Computed values

[HSE06] trirutile-type Bi2MgO6: calculated energy gap = 1.04 eV; vs lab value: band gap 1.8 eV (powder, optical band gap)
[HSE06] orthorhombic Cu3NbSe2S2 [Cmm2], F_S center: (+1/0) donor level above the valence band = 1.43 eV, (+1/0) donor level below the conduction band = 0.89 eV
[r²SCAN] hexagonal YAlCO [P63mc], (10-10) facet, top layer half a plane of Al2O2, then YC, from the bulk band edges: valence band maximum below the vacuum level = 3.74 eV
[HSE06] BaZn2Si2O7 [Cmcm]: calculated minimum direct band gap = 5.43 eV, calculated energy gap including spin-orbit interaction = 5.27 eV
[r²SCAN] trigonal Ti4Ta3Hg2B12 [P-3m1]: formation enthalpy = -0.83 eV per atom
[r²SCAN] trigonal KFeIO6 [P312]: formation enthalpy = -1.01 eV per atom
[r2SCAN+rVV10] GeS monolayer on a Bi(01-12) electrode: unrelaxed work of separation W_sep = 0.402 J/m2, interlayer distance = 3.172 angstrom, contact work function = 4.143 eV, vacuum level change (sheet-covered minus bare surface) = 0.194 eV
[HSE06 on a learned potential's paths] cubic Zn8Se7S [F-43m], interstitial zinc (Zn_i) diffusion, ion charge: 2, path: the easiest: migration energy = 0.66 eV
[r²SCAN] PtTe [Cmcm]: electric field gradient (EFG) V_zz at tellurium nuclei = 14.7 ×10²¹ V/m², EFG asymmetry parameter η at the Te site = 0.27
[r2SCAN+rVV10 shifted to the HSE06 gap] Rb8I4Br3Cl [R-3m]: n(0) = 1.65, ε_inf = 2.73, real refractive index (589 nm) = 1.68, birefringence in the long-wavelength limit = 0.004, Δn at 589 nm = 0.005, ν_d = 31
[r²SCAN] monoclinic Ga6As3P2Sb [Cm], +3% uniaxial strain along [001]: strong-absorption onset (α = 10 μm⁻¹) = 1.539 eV, reflectance at 589 nm = 40.76 %, real refractive index (193 nm) = 1.184, Im(ñ) at 193 nm = 2.535
[r²SCAN] PbScO2F [P21/m]: softest optical mode frequency at q = 0 (negative if unstable) = 70.83 1/cm, mean high-frequency relative permittivity = 4.322, long-wavelength index of refraction (isotropic average) = 2.079